Within r2SCAN+rVV10, Ag1 La3 Si1 Te7 (space group P63, hexagonal) is found to have a n(Te 5s) per atom summed over filled states of 1.7, a centre of gravity of the occupied Te 5s states with respect to the top of the valence band of -10.73 eV, a n(Te 5p) per atom summed over filled states of 4.4 and a centre of gravity of the occupied Te 5p states with respect to the top of the valence band of -2.18 eV.
Within r2SCAN meta-GGA, Ca1 Co1 Ru1 Si2 (space group I-4m2, tetragonal) is found to have a Drude plasma energy ħΩ_p of 3.86 eV, an rms Fermi velocity ⟨v_F²⟩^(1/2) of 4.04 ×10⁵ m/s, a product of electrical resistivity ρ and carrier mean free path λ of 14.0 ×10⁻¹⁶ Ω m², a minimum plasma frequency of 3.57 eV, a largest principal plasma frequency of 4.37 eV and a resistivity × MFP along the best axis of 11.0 ×10⁻¹⁶ Ω m².
the crystalline TaAlC2/amorphous ZrO2 interface, with 2 O/nm² at the interface was studied in r2SCAN with HSE06 band edges (remark: a learned potential made the glass; doubtful), where its p-type SBH equals 4.316 eV.
ordered SnSe1.25Te0.75 (space group P3m1, trigonal) was studied in rVV10, where its frequency of the lowest Γ-point optical mode (negative values denote imaginary frequencies) equals -78.10 cm^-1.
MgCd4Te5 (space group I-4m2) was studied in HSE06 hybrid DFT, where its calculated direct band gap equals 1.85 eV.
Within r2SCAN + SOC, LaFePdSi2 (space group I-4m2) is found to have a magnetocrystalline anisotropy K of 0.38 MJ/m³ and an anisotropy energy E_ani of 0.21 meV per magnetic atom.
a (110)-oriented Ag1 Ga1 Ge1 Se4 surface (space group I-4, tetragonal) (outermost layer Se, subsurface Ge, from the bulk band edges) was studied in r2SCAN+rVV10, where its surface ionization energy equals 6.06 eV.
Al2 Cu1 Mo1 (space group P4/mmm, tetragonal) was studied in DFT (PBEsol), where its formation enthalpy equals -0.23 eV per atom.
Within MACE-MPA-0+D3(BJ) (machine-learned potential), a neutral bismuth vacancy (V_Bi) (site 2 of 2) in Ag1 Bi2 Li1 Se4 (space group P2/m, monoclinic) (relative to the pure elements, supercell of 32 atoms) is found to have an E_f of 2.38 eV.
Within r2SCAN meta-GGA, a hole trapped by its own lattice distortion in Ca3 S2 Se1 (space group P-3m1, trigonal) (remark: no self-trapped carrier was found) is found to have a trapping energy of 0.00 eV.
α-stannous telluride was studied in r2SCAN+rVV10, where its modulus of elasticity in shear equals 24.4 GPa, its elastic modulus (E) equals 60.0 GPa, its Poisson's coefficient ν equals 0.23, its density ρ equals 6.40 g/cm3, its bulk modulus equals 35.9 GPa and its elastic anisotropy index Aᵁ equals 2.7. Experiment gives SnTe (Fm-3m) a shear modulus of 20.8 GPa (isotropic average of measured elastic constants), a Young's modulus of 51.2 GPa (ultrasonic pulse echo) and a Poisson's ratio of 0.267 (isotropic average of measured elastic constants). Experiment gives SnTe (cubic, Fm-3m) a density of 6.5 g/cm³ (298 K) and a bulk modulus of 43.5 GPa (300 K).
Within r2SCAN meta-GGA, defect chalcopyrite zinc gallium sulfide is found to have a hull distance of 0.0 meV per atom, a cohesive energy of 3.60 eV per atom and a density ρ of 3.77 g/cm3. In experiments on it, the density is 3.8 g/cm³ (thiogallate).